We ran DFT-HSE06 on Ag$_2$GaBO$_4$ (space group I$\bar{4}$) (+0.75% biaxial strain in the (001) plane) and found that its V/N is 11 Å3/atom. When Ga$_4$As$_3$N (space group Pm$\bar{3}$m) is calculated with GFN1-xTB (tight binding), the V/N is 17 Å3/atom. When NiBe$_8$Ge$_3$Si$_4$P$_{16}$ (space group I$\bar{4}$) is calculated with DFT-r2SCAN, the V/N is 17 Å3/atom. We ran r2SCAN+rVV10 on CaIn$_2$Se$_4$ (space group I422) and found that its V/N is 27 Å3/atom. We ran r2SCAN+U on KFePdF$_6$ (space group P312) and found that its V/N is 16 Å3/atom. When Bi3SbSe2Te4 (space group Cm) is calculated with rev-vdW-DF2, the V/N is 32 Å3/atom. We ran DFT-r2SCAN on Rb$_2$KF$_3$ (space group Immm) and found that its V/N is 21 Å3/atom. Experiment gives Tb(OH)3 (P63/m) a volume of 8.86 Å³/atom (diffraction). We ran DFT-r2SCAN on hexagonal Tb(OH)3 (space group P63/m) and found that its V/N is 9 Å3/atom.